Laboratory data

Zr2Ni2Sn (P4/mbm, Z = 2, diffraction) | lab-measured | unit cell volume 170.5 Å³, or 17.05 Å³ per atom
MgH2O2 (P-3m1, 5 atoms per cell, diffraction) | lab-measured | unit cell volume 40.99 Å³, or 8.20 Å³ per atom